Q: What does PBEsol give for Ag2Ti (space group No. 191)?
A: The lowest zone-center optical phonon frequency (negative if imaginary) is 20.03 cm⁻¹, the mean coefficient of linear thermal expansion at T = 300 K is 11.56 ppm/K, the CTE perpendicular to c at 300 K is 12.63 ppm/K, the linear thermal expansivity along c at 300 K is 9.427 ppm/K, the mean Gruneisen parameter ⟨γ⟩ (300 K) is 1.833 and the heat capacity C_p at 300 K is 74.58 J/(mol K).

Task: estimate the r2SCAN+U result for AlCrMoO6 (space group P42nm).
Answer: vibrational entropy S_vib at T = 50 K 2.7 J/(mol K), vibrational entropy S_vib at T = 100 K 18.9 J/(mol K), vibrational entropy S_vib at T = 200 K 71.1 J/(mol K), vibrational entropy S_vib at T = 298 K 126.0 J/(mol K), vibrational entropy S_vib at T = 600 K 253.8 J/(mol K) and vibrational entropy S_vib at T = 1000 K 361.8 J/(mol K)

Q: What does r2SCAN, quasi-harmonic to first order, at constant pressure, with the electrons' part, if any give for double perovskite WMnBa2O6?
A: The constant-pressure heat capacity C_p at 300 K computed with the r2SCAN functional is 209 J/(mol K).

Task: estimate the r²SCAN result for LaIr2Si2 (space group P4/nmm).
Answer: superconducting energy gap 0.37 meV, relative spread of SC gap values 41 %, London penetration length 63 nm, coherence length 160 nm, phonon-enhanced Sommerfeld coefficient 10 mJ/(K² mol of formula units) and total density of states at E_F (spin up + spin down) 0.53 per eV per atom
In the lab, LaIr2Si2 (P4/nmm) shows a Sommerfeld coefficient of 8.1 mJ/(mol K²) (from the heat capacity, on a polycrystal).

Task: estimate the r²SCAN result for AgPd2As (space group No. 123).
Answer: E_above_hull 112 meV per atom, atomization energy per atom 3.65 eV/atom, total DOS at the Fermi energy 0.34 per eV per atom, unenhanced Sommerfeld coefficient γ 3.20 mJ/(mol K²) and density ρ 10.27 g/cm3

Task: estimate the r²SCAN result for NbLaCa2O6 (space group No. 7).
Answer: vibrational entropy S_vib at T = 50 K 16 J/(mol K), vibrational entropy S_vib at T = 100 K 57 J/(mol K), vibrational entropy S_vib at T = 200 K 145 J/(mol K), vibrational entropy S_vib at T = 298 K 219 J/(mol K), vibrational entropy S_vib at T = 600 K 373 J/(mol K) and vibrational entropy S_vib at T = 1000 K 496 J/(mol K)

Q: What does r²SCAN give for PtZnSr3O6 (space group No. 167)?
A: The 300 K bulk modulus is 114 GPa, the Cp at 300 K is 234 J/(mol K) and the heat capacity per unit mass at 300 K is 0.378 J g⁻¹ K⁻¹.

Q: What does r²SCAN give for PdCeGe (space group No. 194)?
A: The E_above_hull is 32 meV per atom, the atomization energy per atom is 4.94 eV/atom, the total DOS at the Fermi energy is 1.17 per eV per atom, the unenhanced Sommerfeld coefficient γ is 8.28 mJ/(mol K²) and the density ρ is 8.12 g/cm3.

Q: What does PBEsol give for trigonal Ti2C (space group No. 166)?
A: The lowest zone-center optical phonon frequency (negative if imaginary) is 273.9 cm⁻¹, the mean coefficient of linear thermal expansion at T = 300 K is 5.118 ppm/K, the mean Gruneisen parameter ⟨γ⟩ (300 K) is 0.873, the heat capacity C_p at 300 K is 58.02 J/(mol K) and the entropy at 298.15 K is 52.32 J/(mol K).

Q: What does PBEsol+DMFT give for IrTiSi (space group No. 62) (under 15 GPa pressure)?
A: The electronic specific heat coefficient C_el/T is 6.423 mJ/(mol K²).

Q: What does r2SCAN, harmonic give for CaB2C14 (space group No. 42)?
A: The upper-to-lower edge frequency ratio of the lowest phonon band gap (r2SCAN, 1 if no gap) is 1, the zero-point energy (ZPE) calculated with r2SCAN is 157.1 meV per atom and the r²SCAN-calculated S_vib at 298 K is 133 J/(mol K).

Task: estimate the r2SCAN+U result for VGaIn2O6 (space group No. 146).
Answer: molar heat capacity at constant volume at 50 K 24 J/(mol K), molar heat capacity at constant volume at 100 K 74 J/(mol K), molar heat capacity at constant volume at 200 K 153 J/(mol K), molar heat capacity at constant volume at 298 K 194 J/(mol K), molar heat capacity at constant volume at 600 K 233 J/(mol K) and molar heat capacity at constant volume at 1000 K 243 J/(mol K)

Q: What does PET-OMat, harmonic, at constant volume, on a structure that the potential relaxed and DFT didn't give for HfMnLaO5 (space group No. 55)?
A: The lattice specific heat C_v at 298 K (harmonic phonons, ML potential) is 160.0 J/(mol K).

Q: What does r2SCAN+rVV10 give for La2CaN (space group No. 160)?
A: The E_above_hull is 40 meV per atom, the atomization energy per atom is 4.64 eV/atom, the total DOS at the Fermi energy is 0.30 per eV per atom, the unenhanced Sommerfeld coefficient γ is 2.84 mJ/(mol K²) and the density ρ is 4.61 g/cm3.

Task: estimate the r²SCAN result for NiZr2P (space group No. 11).
Answer: E_above_hull 0.0 meV per atom, atomization energy per atom 5.94 eV/atom, total DOS at the Fermi energy 0.59 per eV per atom, unenhanced Sommerfeld coefficient γ 5.60 mJ/(mol K²) and density ρ 6.77 g/cm3

Q: What does r2SCAN+rVV10 give for TlCl (space group Cmcm)?
A: The vibrational entropy S_vib at T = 50 K is 29.0 J/(mol K), the vibrational entropy S_vib at T = 100 K is 56.0 J/(mol K), the vibrational entropy S_vib at T = 200 K is 88.2 J/(mol K), the vibrational entropy S_vib at T = 298 K is 107.6 J/(mol K), the vibrational entropy S_vib at T = 600 K is 142.2 J/(mol K) and the vibrational entropy S_vib at T = 1000 K is 167.6 J/(mol K).
In the lab, TlCl (Pm-3m) shows a standard entropy of 26.59 cal/(mol K) (298 K).